DFT results

Li2SrTiO4 [I4mm] by r²SCANh → atomic volume 11.7 A^3/atom
orthorhombic Li₈Sb₃ [Immm] by isotropic Eliashberg theory in PBEsol → isotropic Migdal–Eliashberg critical temperature 0.0 K
monoclinic TlGa₄As₂P₃ [C2] by DFT-HSE06 → calculated Eg 1.53 eV
orthorhombic W₂TcAlSi₅ [Fmm2] by time-dependent LDA → energy of the dominant peak in the electron energy-loss spectrum from time-dependent DFT 21.6 eV
hexagonal Sr₄OI₆ [P6₃mc] by r²SCAN+rVV10 → atomic volume 34.8 A^3/atom; vs measured: volume = 35.77 Å³/atom (150 K, diffraction)
tetragonal ordered LiZnAs₀.₅P₀.₅ [P4̄m2], superlattice with 1/1 periodicity by DFT-PBEsol (remark: doubtful) → mean electronic dielectric constant ε∞ 11.05, Tr(κL)/3 at 300 K 6.821 W/(m K), lattice thermal conductivity perpendicular to the c axis at 300 K 6.946 W/(m K), lattice thermal conductivity κL along c at 300 K 6.570 W/(m K), directionally averaged lattice thermal conductivity at 300 K without isotope scattering 6.929 W/(m K), directionally averaged long-wavelength refractive index 3.325
RhIr3S6 [R3] by a learned potential, on a structure that the potential relaxed and DFT didn't → equilibrium volume V0 from ML force field relaxation only (no DFT relaxation) 16.04 A^3/atom, ΔEf with both energy and relaxation from an ML potential instead of DFT -0.490 eV atom⁻¹, MLIP energy above competing phases (MLIP-relaxed structure, no DFT relaxation) 14 meV/atom
trigonal CsAu₃S₂ [P3̄m1] by SCAN → ΔHf -0.61 eV atom⁻¹
AlB2-type zirconium diboride [P6/mmm] by DFT-PBEsol (remark: without LO-TO splitting) → highest Γ-point phonon frequency 786 cm⁻¹
CuAl2 [P4/mmm], on the lattice of IrAl2 by DFT-PBEsol → ρλ figure of merit for basal-plane transport 9.360 10⁻¹⁶ Ω m², (ρλ)_c 8.452 10⁻¹⁶ Ω m²
tetragonal PtCuAl₄ [P4/mmm] by anisotropic Eliashberg theory in PBEsol → critical temperature within the anisotropic Migdal–Eliashberg formalism 0.0 K
fcc palladium by DFT-PBEsol → Poisson's ratio (Voigt–Reuss–Hill average) 0.384, speed of sound (longitudinal, polycrystalline) 4.750 km/s, polycrystalline transverse sound velocity 2.061 km/s, Debye temperature derived from elastic moduli 284.0 K; vs measured: Poisson's ratio = 0.39 (296 K, annealed), longitudinal speed of sound = 4.68 km/s (polycrystal), transverse speed of sound = 1900 m/s (fcc), Debye temperature = 274 K (compiled low-temperature limit)